Simulation summary

crystal & symmetry & system & theory & remark & result & experiment \\
\hline
cubic neodymium zirconium oxide & Fd-3m & - & PBE0 & - & volume per atom 14 Å^3/atom & volume = 13.86 Å³/atom (diffraction) \\
trigonal Pb2SnSTe2 & P3m1 & chlorine substitutional on tellurium (next to 6 Pb), 1 out of 8 & GGA-PBEsol & doubtful: the moment doesn't fit the electron count, so bands are partly filled on this k-mesh & total spin moment ms of the cell 0.529 μB; highest spin moment of any atom 0.024 μB & - \\
triclinic C12H20N12Na2NiO18 & P-1 & - & HSE06 & - & calculated E_gap 4.8 eV & - \\
Sn3P2Se6 & P-3 & - & r2SCAN+rVV10 & - & EFG Vzz (P) -7.80 ×10²¹ V/m²; ηQ(P) 0.00; EFG Vzz (Se) 34.0 ×10²¹ V/m²; ηQ(Se) 0.27 & - \\